Simulation summary

r²SCAN+rVV10 predicts that Sr₂PdAuSb₂ (P6̄m2) has a DOS at the Fermi level of 0.21 per eV per atom.
rev-vdW-DF2 predicts that HfZr₂Ir₆Pt₃ (C2/m) (remark: doubtful: it includes the strain energy of another functional's geometry) has a mixing energy relative to ZrIr₂Pt and HfIr₂Pt in the P4/mmm structure of 0.392 meV per atom.
DFT (r2SCAN) predicts that Y₂RhAu₃Al₄ (P4̄m2) has an average volume per atom of 19 A^3/atom.
DFT (r2SCAN) gives the Nb₃AlC(010) surface (Cmcm) (top layer Al, then 2 Nb) a tensile surface stress τ averaged over in-plane directions of 1.5 N/m.
DFT (r2SCAN) predicts that Cu₃Ga₃SiSe₈ (P4̄) has a C16 of 0.2 GPa.
r²SCAN+rVV10 predicts that Cu replacing Fe (Cu_Fe) (13-fold site) in diiron silicide (Fe₂Si) (P6̄2m) (1 of 18 replaced) (remark: doubtful: it includes the strain energy of another functional's geometry) has a ΔE_sub of 0.7 eV.
r²SCAN+rVV10 gives LaScSb (P4/nmm) a wavelength of the dip in reflectivity of 540 nm and a reflectivity at the dip of 33 %.
DFT (r2SCAN) gives MgGaAlO₄ (P4₁22) (for T = 600 K) a median phonon MFP for thermal transport of 87 nm, a median group velocity of heat-carrying phonons of 5.2 km/s and a median lifetime of heat-carrying phonons of 13 ps.
DFT (r2SCAN) gives indium disilicate (In₂Si₂O₇) (C2/m) (-0.8% strain applied along the [010] axis) an average volume per atom of 12 A^3/atom. When unstrained In2Si2O7 (C2/m) is measured, the volume is 11.89 Å³/atom (300 K, diffraction).
AM05 gives Sr2PdLi (P4/mmm) an average volume per atom of 30 A^3/atom.
r²SCAN+rVV10 predicts that ordered W₀.₅Mo₀.₅S₂ (Cmm2) (remark: elastically unstable) has a mass density of 6.14 g/cm^3.
DFT (r2SCAN) gives Cs4Li4Cu2Ga2Se5S3 (C2) a calculated bandgap energy of 1.9 eV.
hybrid DFT (HSE06) predicts that CaNiCoF₆ (P4₂nm) has a maximum magnitude of the atomic-sphere moment μ(Co) of 2.66 μB and a maximum magnitude of the atomic-sphere moment μ(Ni) of 1.76 μB.
DFT (r2SCAN) gives Y₇PS₅ (C2/m) a minimum Y–S interatomic distance of 2.70 Å and a minimum Y–P interatomic distance of 2.81 Å.
r²SCAN+rVV10 gives Y₆Sb₂TeSe₃ (C2/m) an absorption cross section per particle volume (C_abs/V) for a small sphere immersed in water, 400 to 700 nm of 17 μm²/μm³ and an absorption cross section per particle volume (C_abs/V) for a small sphere immersed in water, 700 to 1350 nm of 18 μm²/μm³.
r²SCAN+rVV10 predicts that NiSb(0001)/V₃Ge(111) has a shortest distance across the interface of 2.34 Å and a work function difference (NiSb minus V₃Ge) of 0.583 eV.
r²SCAN+rVV10 with HSE06 band edges gives Se replacing Te (Se_Te) in gallium germanium telluride (GaGeTe) (R3̄m) (defect formation energy minimized over growth conditions) a formation energy ΔEf with the Fermi level at the center of the bandgap of 0.04 eV.
DFT (r2SCAN) predicts that alpha-strontium uranate (for T = 300 K) has a phonon frequency at 50% of cumulative κ_lat (grain size 100 nm) of 95 cm-1 and a phonon frequency at 90% of cumulative κ_lat (grain size 100 nm) of 386 cm-1.
hybrid DFT (HSE06) gives In on Si's site in amorphous Si4O5N2 (mean over sites) (remark: this method missed its lab check in oxides; a learned potential made the glass; HSE06 spreads holes too much in silica; only 1 of 6 sites gave a value) a vertical (Franck–Condon) -1 → 0 transition level above the VBM of 0.52 eV and an energy separation from the vertical -1 → 0 level up to the conduction band edge of 5.18 eV.
DFT (r2SCAN) predicts that SrPd₂In₂ (P4/nmm) has a Sr 4d PDOS at EF (states/eV/Sr atom) of 0.45, a Pd 4d PDOS at EF (states/eV/Pd atom) of 0.21, an In 5s PDOS at EF (states/eV/In atom) of 0.076 and an In 5p PDOS at EF (states/eV/In atom) of 0.58.
r²SCAN+rVV10 gives La₂CoZnSb (P4/mmm) an average volume per atom of 25 A^3/atom.
DFT (r2SCAN) gives PdSbO₄ (I4₁md) a principal component of the electric field gradient at the antimony site of 6.70 ×10²¹ V/m², an asymmetry parameter of the electric field gradient at Sb of 0.83, a magnitude of the Sb quadrupole coupling constant of 88.0 MHz and a max. NQR freq. (Sb) of 23.9 MHz.
PET-OMat-S+D3(BJ) (machine-learned potential) gives Ga2TeS (P63mc) (at 4 GPa) (remark: without LO-TO splitting) a top zone-centre optical mode of 325 cm-1.
r²SCAN+rVV10 predicts that Lu₂SnO (P4/nmm) has a shear modulus of elasticity of 52 GPa and a Young's modulus of 132 GPa.